Reported measurements

## Co2MnSi (Fm-3m, 16 atoms per cell, powder X-ray diffraction)
Measured results
unit-cell volume: 180 Å³

## MnAs (hexagonal NiAs-type, P63/mmc, 4 atoms per cell, 300 K, powder XRD)
Measured results
unit-cell volume: 68.44 Å³

## ThB6 (CaB6 type, Pm-3m, Z = 1)
Measured results
unit-cell volume: 69.38 Å³

## Sr2LiCoN2 (P42/mnm, 12 atoms per cell, single crystal, 293 K, single-crystal X-ray diffraction)
Measured results
unit-cell volume: 215 Å³

## SrCo2As2 (I4/mmm, Z = 2, 295 K, laboratory powder X-ray diffraction)
Measured results
unit-cell volume: 183.9 Å³

## BiH18C3S3O18F9 (P63/m, Z = 2, 293 K, diffraction)
Measured results
unit-cell volume: 1228 Å³

## GaNi (β, CsCl type, Pm-3m, Z = 1)
Measured results
unit-cell volume: 23.86 Å³

## Fe2Nb (Laves, P63/mmc, 12 atoms per cell, phase within Nd-Fe-B magnet alloy)
Measured results
unit-cell volume: 158.3 Å³